DFT results

| crystal | space group | system | experimental value | theory | remark | result |
|---|---|---|---|---|---|---|
| 3R-ZrCl2 | - | calculated at 600 K | - | r²SCAN+rVV10 | - | κL along a 18 W m⁻¹ K⁻¹; lattice thermal conductivity along the b axis 18 W m⁻¹ K⁻¹; lattice thermal conductivity along [001] 0.92 W m⁻¹ K⁻¹ |
| Ni5O8 | C2/m | at 300 K | - | r²SCAN+U | - | κL along a 21 W m⁻¹ K⁻¹; lattice thermal conductivity along the b axis 46 W m⁻¹ K⁻¹; lattice thermal conductivity along [001] 45 W m⁻¹ K⁻¹ |
| BPS4 | I222 | at 600 K | - | r²SCAN+rVV10 | - | κph 4.9 W m⁻¹ K⁻¹; κ_lat without phonon-isotope scattering 5.0 W m⁻¹ K⁻¹; lattice thermal conductivity of a polycrystal with 100 nm grains 4.1 W m⁻¹ K⁻¹; phonon thermal diffusivity 2.8 mm²/s; isochoric heat capacity per unit volume 1.77 MJ/(m³ K); heat-capacity-weighted relative anharmonic linewidth (% of phonon frequency) 4.5 |
| orthorhombic MgGeN2 | Pna21 | at 600 K | - | r²SCAN | - | κph 28 W m⁻¹ K⁻¹; κ_lat without phonon-isotope scattering 30 W m⁻¹ K⁻¹; lattice thermal conductivity of a polycrystal with 100 nm grains 14 W m⁻¹ K⁻¹; phonon thermal diffusivity 9.0 mm²/s; isochoric heat capacity per unit volume 3.16 MJ/(m³ K); heat-capacity-weighted relative anharmonic linewidth (% of phonon frequency) 0.98 |
| AgAlSiSe4 | I-4 | at 600 K | - | r²SCAN+rVV10 | - | κph 1.1 W m⁻¹ K⁻¹; κ_lat without phonon-isotope scattering 1.1 W m⁻¹ K⁻¹; lattice thermal conductivity of a polycrystal with 100 nm grains 0.80 W m⁻¹ K⁻¹; phonon thermal diffusivity 0.63 mm²/s; isochoric heat capacity per unit volume 1.67 MJ/(m³ K); heat-capacity-weighted relative anharmonic linewidth (% of phonon frequency) 4.6 |
| trigonal Co2ZnF6 | P-31m | calculated at 300 K | - | r²SCAN+U | - | κph 6.2 W m⁻¹ K⁻¹; κ_lat without phonon-isotope scattering 6.2 W m⁻¹ K⁻¹; lattice thermal conductivity of a polycrystal with 100 nm grains 4.7 W m⁻¹ K⁻¹; phonon thermal diffusivity 2.0 mm²/s; isochoric heat capacity per unit volume 3.13 MJ/(m³ K); heat-capacity-weighted relative anharmonic linewidth (% of phonon frequency) 2.6 |
| triclinic V2Y2O7 | P-1 | calculated at 600 K | - | r²SCAN+U | - | κph 3.4 W m⁻¹ K⁻¹; κ_lat without phonon-isotope scattering 3.4 W m⁻¹ K⁻¹; lattice thermal conductivity of a polycrystal with 100 nm grains 2.7 W m⁻¹ K⁻¹; phonon thermal diffusivity 1.3 mm²/s; isochoric heat capacity per unit volume 2.63 MJ/(m³ K); heat-capacity-weighted relative anharmonic linewidth (% of phonon frequency) 3.9 |
| tetragonal RuZnSbO6 | P4_2nm | calculated at 300 K | - | r²SCAN | - | κph 13 W m⁻¹ K⁻¹; κ_lat without phonon-isotope scattering 14 W m⁻¹ K⁻¹; lattice thermal conductivity of a polycrystal with 100 nm grains 8.0 W m⁻¹ K⁻¹; phonon thermal diffusivity 4.7 mm²/s; isochoric heat capacity per unit volume 2.81 MJ/(m³ K); heat-capacity-weighted relative anharmonic linewidth (% of phonon frequency) 1.5 |
| tetragonal AlNi2Ti2Sb | I-42d | calculated at 600 K | - | r²SCAN | - | κph 6.2 W m⁻¹ K⁻¹; κ_lat without phonon-isotope scattering 6.3 W m⁻¹ K⁻¹; lattice thermal conductivity of a polycrystal with 100 nm grains 4.2 W m⁻¹ K⁻¹; phonon thermal diffusivity 2.5 mm²/s; isochoric heat capacity per unit volume 2.48 MJ/(m³ K); heat-capacity-weighted relative anharmonic linewidth (% of phonon frequency) 1.1 |
| monoclinic Te2O5 | P2_1 | calculated at 600 K | - | r²SCAN | - | κL along a 3.3 W m⁻¹ K⁻¹; lattice thermal conductivity along the b axis 4.1 W m⁻¹ K⁻¹; lattice thermal conductivity along [001] 1.8 W m⁻¹ K⁻¹ |
| trigonal MnAs2O6 | P-31m | calculated at 300 K | - | r²SCAN+U | - | κph 14 W m⁻¹ K⁻¹; κ_lat without phonon-isotope scattering 14 W m⁻¹ K⁻¹; lattice thermal conductivity of a polycrystal with 100 nm grains 9.8 W m⁻¹ K⁻¹; phonon thermal diffusivity 5.3 mm²/s; isochoric heat capacity per unit volume 2.73 MJ/(m³ K); heat-capacity-weighted relative anharmonic linewidth (% of phonon frequency) 1.0 |
| α-GaO2H | - | calculated at 600 K | - | r²SCAN | - | κL along a 4.1 W m⁻¹ K⁻¹; lattice thermal conductivity along the b axis 8.0 W m⁻¹ K⁻¹; lattice thermal conductivity along [001] 4.7 W m⁻¹ K⁻¹ |
| tetragonal NbRuSr2O6 | I4/m | calculated at 300 K | - | r²SCAN | - | κph 4.5 W m⁻¹ K⁻¹; κ_lat without phonon-isotope scattering 4.5 W m⁻¹ K⁻¹; lattice thermal conductivity of a polycrystal with 100 nm grains 3.9 W m⁻¹ K⁻¹; phonon thermal diffusivity 1.7 mm²/s; isochoric heat capacity per unit volume 2.66 MJ/(m³ K); heat-capacity-weighted relative anharmonic linewidth (% of phonon frequency) 2.8 |
| monoclinic Lu2Si2O7 | P2_1/c | calculated at 300 K | Lu2Si2O7 (C2/m): thermal conductivity = 4.4 W/(m K) (295 K) | r²SCAN | - | κph 6.8 W m⁻¹ K⁻¹; κ_lat without phonon-isotope scattering 6.8 W m⁻¹ K⁻¹; lattice thermal conductivity of a polycrystal with 100 nm grains 4.0 W m⁻¹ K⁻¹; phonon thermal diffusivity 3.0 mm²/s; isochoric heat capacity per unit volume 2.29 MJ/(m³ K); heat-capacity-weighted relative anharmonic linewidth (% of phonon frequency) 1.6 |
| tetragonal Ti2Y2O5Te2 | I4/mmm | calculated at 600 K | - | r²SCAN+rVV10 | metallic, and in good metals electrons carry most of the heat; the lattice part leaves out scattering by electrons, so may be too high | κph 3.0 W m⁻¹ K⁻¹; κ_lat without phonon-isotope scattering 3.0 W m⁻¹ K⁻¹; lattice thermal conductivity of a polycrystal with 100 nm grains 2.4 W m⁻¹ K⁻¹; phonon thermal diffusivity 1.4 mm²/s; isochoric heat capacity per unit volume 2.20 MJ/(m³ K); heat-capacity-weighted relative anharmonic linewidth (% of phonon frequency) 6.5 |
| orthorhombic PdCuO2 | Pmna | calculated at 600 K | - | r²SCAN | - | κph 25 W m⁻¹ K⁻¹; κ_lat without phonon-isotope scattering 25 W m⁻¹ K⁻¹; lattice thermal conductivity of a polycrystal with 100 nm grains 14 W m⁻¹ K⁻¹; phonon thermal diffusivity 7.4 mm²/s; isochoric heat capacity per unit volume 3.34 MJ/(m³ K); heat-capacity-weighted relative anharmonic linewidth (% of phonon frequency) 1.4 |
| orthorhombic SiSeS | Cmmm | calculated at 600 K | - | r²SCAN+rVV10 | - | κL along a 0.49 W m⁻¹ K⁻¹; lattice thermal conductivity along the b axis 0.35 W m⁻¹ K⁻¹; lattice thermal conductivity along [001] 9.1 W m⁻¹ K⁻¹ |
| cubic CaFrH3 | Pm-3m | calculated at 300 K | - | r²SCAN | - | κph 5.3 W m⁻¹ K⁻¹; κ_lat without phonon-isotope scattering 5.6 W m⁻¹ K⁻¹; lattice thermal conductivity of a polycrystal with 100 nm grains 3.6 W m⁻¹ K⁻¹; phonon thermal diffusivity 4.0 mm²/s; isochoric heat capacity per unit volume 1.34 MJ/(m³ K); heat-capacity-weighted relative anharmonic linewidth (% of phonon frequency) 4.7 |
| SrIn2Se2S2 | Cccm | at 300 K | - | r²SCAN+rVV10 | - | κph 2.3 W m⁻¹ K⁻¹; κ_lat without phonon-isotope scattering 2.3 W m⁻¹ K⁻¹; lattice thermal conductivity of a polycrystal with 100 nm grains 1.5 W m⁻¹ K⁻¹; phonon thermal diffusivity 1.6 mm²/s; isochoric heat capacity per unit volume 1.43 MJ/(m³ K); heat-capacity-weighted relative anharmonic linewidth (% of phonon frequency) 2.5 |
| perrierite-type Ti5Sr4Si4O22 | C2/m | calculated at 300 K | - | r²SCAN | - | κL along a 3.2 W m⁻¹ K⁻¹; lattice thermal conductivity along the b axis 5.8 W m⁻¹ K⁻¹; lattice thermal conductivity along [001] 3.3 W m⁻¹ K⁻¹ |
| rock-salt ZrN | - | calculated at 600 K | - | r²SCAN | metallic, and in good metals electrons carry most of the heat; by r2SCAN, their part is 51 W/(m K) at 300 K; the lattice part leaves out scattering by electrons, so may be too high | κph 46 W m⁻¹ K⁻¹; κ_lat without phonon-isotope scattering 58 W m⁻¹ K⁻¹; lattice thermal conductivity of a polycrystal with 100 nm grains 22 W m⁻¹ K⁻¹; phonon thermal diffusivity 14 mm²/s; isochoric heat capacity per unit volume 3.23 MJ/(m³ K); heat-capacity-weighted relative anharmonic linewidth (% of phonon frequency) 0.61 |
| monoclinic Sr5As2P6 | C2/m | calculated at 300 K | - | r²SCAN+rVV10 | - | κph 3.1 W m⁻¹ K⁻¹; κ_lat without phonon-isotope scattering 3.1 W m⁻¹ K⁻¹; lattice thermal conductivity of a polycrystal with 100 nm grains 2.0 W m⁻¹ K⁻¹; phonon thermal diffusivity 2.1 mm²/s; isochoric heat capacity per unit volume 1.45 MJ/(m³ K); heat-capacity-weighted relative anharmonic linewidth (% of phonon frequency) 1.3 |
| tetragonal PdNi2F6 | P4_2/mnm | calculated at 300 K | - | r²SCAN+U | - | κL along a 8.2 W m⁻¹ K⁻¹; lattice thermal conductivity along the b axis 8.2 W m⁻¹ K⁻¹; lattice thermal conductivity along [001] 10 W m⁻¹ K⁻¹ |
| monoclinic LaCaSrSbO6 | Pc | calculated at 600 K | - | r²SCAN | - | κL along a 1.9 W m⁻¹ K⁻¹; lattice thermal conductivity along the b axis 1.7 W m⁻¹ K⁻¹; lattice thermal conductivity along [001] 1.9 W m⁻¹ K⁻¹ |
| mullite-type Mn2NdO5 | - | calculated at 600 K | - | r²SCAN+U | - | κph 6.2 W m⁻¹ K⁻¹; κ_lat without phonon-isotope scattering 6.2 W m⁻¹ K⁻¹; lattice thermal conductivity of a polycrystal with 100 nm grains 4.1 W m⁻¹ K⁻¹; phonon thermal diffusivity 1.9 mm²/s; isochoric heat capacity per unit volume 3.28 MJ/(m³ K); heat-capacity-weighted relative anharmonic linewidth (% of phonon frequency) 2.1 |
| orthorhombic ReDy3O7 | C222_1 | calculated at 300 K | - | r²SCAN | - | κL along a 2.5 W m⁻¹ K⁻¹; lattice thermal conductivity along the b axis 2.8 W m⁻¹ K⁻¹; lattice thermal conductivity along [001] 4.3 W m⁻¹ K⁻¹ |
| orthorhombic MnZnBaTe3 | Cmcm | calculated at 300 K | - | r²SCAN+rVV10 | - | κph 0.86 W m⁻¹ K⁻¹; κ_lat without phonon-isotope scattering 0.87 W m⁻¹ K⁻¹; lattice thermal conductivity of a polycrystal with 100 nm grains 0.74 W m⁻¹ K⁻¹; phonon thermal diffusivity 0.64 mm²/s; isochoric heat capacity per unit volume 1.35 MJ/(m³ K); heat-capacity-weighted relative anharmonic linewidth (% of phonon frequency) 4.8 |
| ZnMnGa4S8 | C2 | at 600 K | - | r²SCAN | - | κL along a 4.4 W m⁻¹ K⁻¹; lattice thermal conductivity along the b axis 6.2 W m⁻¹ K⁻¹; lattice thermal conductivity along [001] 4.0 W m⁻¹ K⁻¹ |
| triclinic TeSe | P1 | calculated at 600 K | - | r²SCAN+rVV10 | - | κph 0.82 W m⁻¹ K⁻¹; κ_lat without phonon-isotope scattering 0.82 W m⁻¹ K⁻¹; lattice thermal conductivity of a polycrystal with 100 nm grains 0.70 W m⁻¹ K⁻¹; phonon thermal diffusivity 0.60 mm²/s; isochoric heat capacity per unit volume 1.36 MJ/(m³ K); heat-capacity-weighted relative anharmonic linewidth (% of phonon frequency) 6.4 |
| tetragonal BeCd3S4 | I-42m | calculated at 300 K | - | r²SCAN | - | κL along a 6.7 W m⁻¹ K⁻¹; lattice thermal conductivity along the b axis 6.7 W m⁻¹ K⁻¹; lattice thermal conductivity along [001] 5.9 W m⁻¹ K⁻¹ |
| Lu2NiMnO6 | P21/c | at 600 K | - | r²SCAN+U | - | κL along a 3.1 W m⁻¹ K⁻¹; lattice thermal conductivity along the b axis 3.3 W m⁻¹ K⁻¹; lattice thermal conductivity along [001] 3.0 W m⁻¹ K⁻¹ |
| hexagonal SnNaN | P6_3mc | calculated at 300 K | - | r²SCAN+rVV10 | - | κph 16 W m⁻¹ K⁻¹; κ_lat without phonon-isotope scattering 17 W m⁻¹ K⁻¹; lattice thermal conductivity of a polycrystal with 100 nm grains 10 W m⁻¹ K⁻¹; phonon thermal diffusivity 7.6 mm²/s; isochoric heat capacity per unit volume 2.07 MJ/(m³ K); heat-capacity-weighted relative anharmonic linewidth (% of phonon frequency) 1.1 |